DFT results

Crystal; Space group; Theory; Result; lab value
scheelite gadolinium lithium fluoride; -; RPBE; "isotropic shear modulus 28.8 GPa; isotropic Young's modulus 75.4 GPa; isotropic Poisson's ratio 0.309; elastic constant C11 100 GPa; elastic constant C12 41.6 GPa; elastic constant C13 47.3 GPa"; -
MnP-type chromium arsenide; -; r2SCAN meta-GGA; "isotropic shear modulus 67.8 GPa; isotropic Young's modulus 167 GPa; isotropic Poisson's ratio 0.230; elastic constant C12 69.0 GPa; elastic constant C13 69.9 GPa; elastic constant C33 149 GPa"; -
orthorhombic zinc monoantimonide; No. 61; r2SCANh; "isotropic shear modulus 36.9 GPa; isotropic Young's modulus 90.9 GPa; isotropic Poisson's ratio 0.233; elastic constant C11 104 GPa; elastic constant C12 33.1 GPa; elastic constant C13 32.7 GPa"; shear modulus 30.6 GPa (polycrystal, 295 K, from ultrasonic speeds and density), Young's modulus 80.6 GPa (single crystal, 300 K, Hill average of ultrasonic elastic constants), Poisson's ratio 0.253 (single crystal, 300 K, Hill average of ultrasonic elastic constants)
cubic sodium chlorate; -; rev-vdW-DF2; "isotropic shear modulus 15.6 GPa; isotropic Young's modulus 39.8 GPa; isotropic Poisson's ratio 0.273; elastic constant C11 56.7 GPa; elastic constant C12 15.5 GPa; elastic constant C13 15.5 GPa"; shear modulus 13.8 GPa (cubic, 298 K, Hill average of single-crystal constants, ultrasonic pulse), Poisson's ratio 0.271 (cubic, 298 K, Hill average of single-crystal constants, ultrasonic pulse), C11 49.9 GPa (single crystal, 293 K, ultrasonic), C12 14.2 GPa (cubic, single crystal, 298 K)
pyrope (Al₂Mg₃O₁₂Si₃); -; rVV10; "isotropic shear modulus 83.6 GPa; isotropic Young's modulus 214 GPa; isotropic Poisson's ratio 0.278; elastic constant C11 274 GPa; elastic constant C12 103 GPa; elastic constant C13 103 GPa"; shear modulus 89.6 GPa (pyrope), Poisson's ratio 0.27 (pyrope, 298 K), C11 296 GPa (pyrope, single crystal, 298 K, adiabatic), C12 111.1 GPa (single crystal, Brillouin spectroscopy)
rock-salt VN; Fm-3m; BEEF-vdW; "isotropic shear modulus 145 GPa; isotropic Young's modulus 369 GPa; isotropic Poisson's ratio 0.273; elastic constant C11 527 GPa; elastic constant C12 142 GPa; elastic constant C13 142 GPa"; "shear modulus 159 GPa (isotropic average), Young's modulus 380 GPa (cubic, 298 K); VN (Fm-3m): Poisson's ratio 0.256 (film, VRH average of measured elastic constants); VN (cubic, Fm-3m): C11 537 GPa (epitaxial single-crystal film on MgO(001), 2.6 um thick, SAW velocity directional variation), C12 142 GPa (epitaxial single-crystal film on MgO(001), 2.6 um thick, SAW velocity directional variation)"
manganese metasilicate; No. 14; r2SCAN meta-GGA; "isotropic shear modulus 47.2 GPa; isotropic Young's modulus 121 GPa; isotropic Poisson's ratio 0.284; elastic constant C11 193 GPa; elastic constant C12 87.5 GPa; elastic constant C13 88.2 GPa"; -
Tl; P63/mmc; revTPSS; "isotropic shear modulus 8.06 GPa; isotropic Young's modulus 22.5 GPa; isotropic Poisson's ratio 0.398; elastic constant C11 44.5 GPa; elastic constant C12 34.7 GPa; elastic constant C13 27.9 GPa"; shear modulus 2.8 GPa (hexagonal), Young's modulus 7.94 GPa (293 K, annealed), Poisson's ratio 0.428 (single crystal, Hill average of measured single-crystal constants), C11 40.8 GPa (hexagonal, single crystal, 298 K, adiabatic), C12 36.6 GPa (α-Tl, hcp), C13 29 GPa (hexagonal, single crystal, 298 K, adiabatic)